DFT results

At the r2SCAN+rVV10 level, amorphous Al56Lu33Si11 oxide (remark: a learned potential made the glass) shows an optical dielectric constant of 3.05 and a zero-frequency dielectric constant of 10.3. At the r²SCAN level, K2TlCd2F7 (I4/mmm) shows a mean Bader atomic volume of potassium of 20.8 Å^3, a mean Bader atomic volume of thallium of 28.4 Å^3, a mean Bader atomic volume of cadmium of 13.5 Å^3 and a mean Bader atomic volume of fluorine of 16.1 Å^3. According to HSE06, Zr2PbC (P63/mmc) has a mean atomic volume of 18.4 A^3/atom. According to r2SCAN+rVV10 with HSE06 band edges, a Cl_{O} center in C14H11LiO4 (P-1) (crystallographic site 2i, (x, y, z) = (0.34, 0.28, 0.1)) has a 300 K emission peak width (FWHM) for capture of a VBM hole by the 0 charge state of 0.70 eV. According to rev-vdW-DF2, SbICl6 (P-421m) (remark: doubtful) has a conduction-band effective mass of 7.50 m_e. At the the Hubbard-I limit (on PBEsol, with multiplets scaled to measurement) level, Pr3AsSe2 (Immm) shows a valency of the f-element ion within the Hubbard-I approximation of 3 and a Hubbard-I charge-transfer energy ΔCT (filled bands → f shell) of 2.0 eV. At the r2SCAN+rVV10 level, Ca2CoO3 (P-3m1) shows a largest atomic spin magnetic moment of 2.648 Bohr magnetons. According to r2SCAN with HSE06 band edges, Ti vacancy in Ca3Ti2O7 (Cmc21) (remark: further charges may be stable) has a (+2/+4) thermodynamic transition level above the valence band edge of 1.17 eV, a (+2/+4) thermodynamic transition level below the conduction band edge of 2.89 eV, a (+1/+2) thermodynamic transition level above the valence band edge of 1.29 eV, a (+1/+2) thermodynamic transition level below the conduction band edge of 2.77 eV, a (0/+1) thermodynamic transition level above the valence band edge of 1.41 eV and a (0/+1) thermodynamic transition level below the conduction band edge of 2.65 eV. According to r²SCAN, sulvanite Cu3NbSe4 (remark: without LO-TO splitting) has a highest optical phonon frequency at Γ of 316 cm-1. According to r2SCAN+U, LiMnF4·H2O (Pnma) has a DOS effective mass md* of the conduction band of 8.4 m_e, an electron effective density of states (Nc) at room temperature of 6.1e+20 cm^-3, a separation between the lowest conduction band and the next one of the same spin of 0.00 eV, an energy separation to the opposite-spin conduction band minimum of 1.89 eV, a hole eff. mass of 4.1 m_e and a hole DOS mass mdh of 2.9 m_e. According to r2SCAN+rVV10, a neutral V_{Te} center in Ag2BeSnTe4 (I-4) (Te-rich regime) has a formation energy E_f of 1.74 eV. According to a dielectric-dependent hybrid+SOC, the BaHf0.75Ti0.25O3/LaAl0.5Lu0.5O3 interface grown on PrScO3(001) has a barrier height for holes going from the first layer to the second layer of -0.411 eV, a theoretical band gap of the first layer of 4.53 eV and a theoretical band gap of the second layer of 6.42 eV. According to HSE06, NaSrPuCl6 (P-31c) has a theoretical energy gap of 3.70 eV. At the r²SCAN level, Ca4ZrPd5 (P4/mmm) shows an absorptive part of the interband relative permittivity at 3 eV of 5.4 and an absorptive part of the interband relative permittivity at 5 eV of 5.9. According to r2SCAN+SOC, holes in BaTiO3 (P21/m) has a maximum S²σ/τ at room temperature of 13 ×10¹⁰ W/(m K² s), a maximum S²σ/τ at 600 K of 26 ×10¹⁰ W/(m K² s) and a maximum S²σ/τ at 900 K of 32 ×10¹⁰ W/(m K² s). At the r2SCAN and r2SCAN+rVV10 level, defect chalcopyrite CdIn2Te4 (remark: signs depend on the cell's orientation) shows a Pockels tensor component r41 (electronic part) of -5.24 pm/V, a Pockels tensor component r63 (electronic part) of -5.26 pm/V, a Pockels tensor component r51 (electronic part) of 0.90 pm/V and a Pockels tensor component r13 (electronic part) of 0.90 pm/V.